Calculated properties

Fm-3m Au(100) on Fm-3m LiI(100), fit 2 by r2SCAN+rVV10 (remark: this method failed a lab check: work of separation) → work of separation 0.570 J m-2
CsRbCaH4 [I4mm] by mTASK → direction-averaged hole mass mh (harmonic mean) 1.831 m_0
MgZr3Co4 [R-3m] by DFT-r2SCAN → average volume per atom 15.7 Å³/atom
AlPoI [P2_1/c] by r2SCAN+rVV10 → E_hull 0.0 meV per atom, cohesion energy 3.06 eV atom⁻¹, D_calc 5.38 g/cm³, E_form (SOC) -0.433 eV atom⁻¹
defect chalcopyrite cadmium gallium selenide, hole carriers by HSE06 + spin-orbit coupling → thermopower S with 1e+18 carriers/cm³ at room temperature 483 μV/K, thermopower S with 1e+19 carriers/cm³ at room temperature 299 μV/K, thermopower S with 1e+20 carriers/cm³ at room temperature 160 μV/K, thermopower S with 1e+21 carriers/cm³ at room temperature 63 μV/K
Tl2GeS3 [P-1] by strained cells' levels (r2SCAN, without spin-orbit coupling) → deformation potential E_def of the valence band 1.5 eV
KAcS2 [P4/mmm] by r2SCAN+rVV10 → G 20 GPa, elastic modulus 53 GPa
tetragonal CaTiO3 [I4/mcm], -0.75% uniaxial strain along [001] by DFT-HSE06 → calculated band gap 3.81 eV; vs expt.: unstrained CaTiO3 (Pnma): band gap 3.2 eV (powder, 295 K, UV-vis absorption)
YMg4Cu [Cmmm], (100) surface by DFT-r2SCAN → γ_surf 0.99 J m-2
Cs2PtHg (21-30) [P-3m1] by DFT-r2SCAN → γ_surf 0.22 J m-2
AlH2P3O10 [P2_1/c] by DFT-r2SCAN → ⟨V_Bader⟩(Al) 3.1 Å^3, ⟨V_Bader⟩(H) 1.6 Å^3, ⟨V_Bader⟩(P) 2.8 Å^3, ⟨V_Bader⟩(O) 15.9 Å^3
Pd8GaTe2 [Immm] by DFT-r2SCAN → nearest-neighbour bond length d(Pd–Ga) 2.52 Å, nearest-neighbour bond length d(Pd–Te) 2.64 Å
Cs4RbI5 [Immm] by r2SCAN+rVV10 → E_hull 36 meV per atom, cohesion energy 2.87 eV atom⁻¹, D_calc 3.78 g/cm³, E_form (SOC) -1.735 eV atom⁻¹
Ba4La4AlTi7O21N3 [P1], gap: HSE06, wavelength: 193, period: 100, width: 27, height: 150 by r2SCAN with the gap of HSE06, with independent particles → film RI at 193 nm 2.20, optical constant k of the film at 193 nm 1.13
Eu9MgB20O41S2 [P63/m] by DFT-PBE → average volume per atom 10.4 Å³/atom
Li3Ga(BO3)2 [P-1], hole carriers by HSE06 + spin-orbit coupling (remark: The holes are so heavy that they may hop rather than move in bands, which the calculation assumes) → thermopower S with 1e+18 carriers/cm³ at 600 K 784 μV/K, thermopower S with 1e+19 carriers/cm³ at 600 K 586 μV/K, thermopower S with 1e+20 carriers/cm³ at 600 K 387 μV/K, thermopower S with 1e+21 carriers/cm³ at 600 K 187 μV/K
zinc(II) selenide [P3m1] by DFT-HSE06 → lowest optical phonon frequency at Γ (imaginary shown as negative) 21.46 cm-1
AgCuIn2Sn2S8 [Imm2], electrons by r2SCAN + spin-orbit coupling (remark: The undoped crystal's own electrons and holes change the coefficient by 10 μV/K or more up to 10¹⁸ per cm³ at 900 K, and the second set's often at heavier doping and lower temperature too. Those values hang on the gap, and on giving electrons and holes the same relaxation time. r2SCAN usually makes a gap too narrow. HSE06 gives these bands a gap of 1.38 eV) → (S²σ/τ)_max at room temperature 4.8 ×10¹⁰ W/(m K² s), (S²σ/τ)_max at T = 600 K 14 ×10¹⁰ W/(m K² s), (S²σ/τ)_max at T = 900 K 26 ×10¹⁰ W/(m K² s)
calcium peroxide [Pna2_1] by DFT-r2SCAN (remark: The zero-point shift is larger than 1.5 eV, far beyond any that we have tested, so it's doubtful) → slope of the VB edge energy vs. temperature at room temperature in a fixed cell 0.52 meV/K, VBM ZPR (fixed lattice) 427 meV, phonon-induced shift of the valence band top at room temperature in a fixed cell 501 meV
Fe4(PO4)3 [Cc] by r2SCAN+U → stiffness coefficient c46 4.7 GPa
SrPd2GaAl [P4/nmm] by DFT-r2SCAN → ⟨V_Bader⟩(Sr) 18.3 Å^3, ⟨V_Bader⟩(Pd) 27.0 Å^3, ⟨V_Bader⟩(Ga) 17.7 Å^3, ⟨V_Bader⟩(Al) 10.0 Å^3
YFeGe2 [Pnma] by r2SCAN + spin-orbit coupling → Fe orbital magnetic moment (spin quantization axis along b) 0.073 μ_B, orbital contribution to the Fe magnetic moment with spins oriented along the c axis 0.065 μ_B
Ba3Zn5In2O11 [F-43m] by DFT-r2SCAN → maximum phonon frequency 614 cm-1, average phonon frequency ⟨ω⟩ 281 cm-1, Debye temp. (from avg. phonon frequency) 539 K, width of the largest phonon bandgap 15 cm-1, vibrational zero-point energy 52.3 meV per atom, specific heat at constant volume at 298 K 0.381 J g⁻¹ K⁻¹
melt-quenched amorphous LaAlO3, Co(Al) center by DFT-HSE06 (remark: this method missed its lab check; a learned potential made the glass) → standard deviation over sites of the vertical charge transition level above the VBM, charge +1 to 0 0.36 eV, standard deviation over sites of the vertical charge transition level above the VBM, charge 0 to -1 0.13 eV, standard deviation over sites of the vertical charge transition level above the VBM, charge -1 to 0 0.24 eV, standard deviation over sites of the vertical charge transition level above the VBM, charge -2 to -1 0.31 eV
BaAg2F8 [I422] by DFT-r2SCAN → effective mass of electrons in the (001) plane 15 m_0, conduction-band effective mass along c 5.0 m_0
Be2Sn2As3P [C2], V(As) center, Wyckoff position 2a at (0, 0.8, 0), chemical potentials most favourable to the defect by r2SCAN with HSE06 band edges → defect formation energy ΔHD,q (q = +1, EF = EV) 1.11 eV, defect formation energy ΔHD,q (q = 0, EF = EV) 1.68 eV, defect formation energy ΔHD,q (q = -1, EF = EV) 2.56 eV
Ba2ScSbO6 [Fm-3m] by DFT-r2SCAN → G 101 GPa, elastic modulus 248 GPa, lateral contraction ratio ν 0.23, D_calc 6.42 g/cm³, incompressibility K 154 GPa, A^U 0.01; vs expt.: Ba2ScSbO6 (tetragonal): density 6.54 g/cm³
SmDy2YN4 [P2/m] by DFT-r2SCAN → hole effective mass along b 0.46 m_0, effective mass of holes in the [101] direction 0.47 m_0, effective mass of holes in the [10−1] direction 0.55 m_0
Ba3SnO [Imma] by DFT-HSE06 → calculated band gap 0.00 eV
rhenium heptafluoride [P-1] by r2SCAN+rVV10 → average volume per atom 12.6 Å³/atom
FrTi2Cl7 [P21/m] by r2SCAN+U+rVV10 → E_hull 7 meV per atom, D_calc 3.48 g/cm³, E_form (SOC) -2.021 eV atom⁻¹
Ba4US6 [R-3c] by r2SCAN+rVV10 → calculated band gap 0.87 eV